Reported measurements

composition	unit cell volume (experimental)
C16H20CoO10 (P-1, Z = 1, 293 K, diffraction)	423.2 Å³, or 9.00 Å³ per atom
Ba5Re3O16 (P63cm, Z = 2, diffraction)	801.6 Å³, or 16.70 Å³ per atom
Ag3Te2Au (I4132, Z = 8, diffraction)	1122 Å³, or 23.37 Å³ per atom
ZrRuP (Fe2P type, P-62m, 9 atoms per cell, 298 K)	136.5 Å³, or 15.17 Å³ per atom
TiNiO3 (R-3, hexagonal axes, Z = 6, diffraction)	303.3 Å³, or 10.11 Å³ per atom
InN (hexagonal, P63mc, 4 atoms per cell)	61.54 Å³, or 15.39 Å³ per atom
Co2Al5 (D8_11 type, P63/mmc, 28 atoms per cell)	388.7 Å³, or 13.88 Å³ per atom
Ca2MgWO6 (P21/c, Z = 2, 293 K, diffraction)	232 Å³, or 11.60 Å³ per atom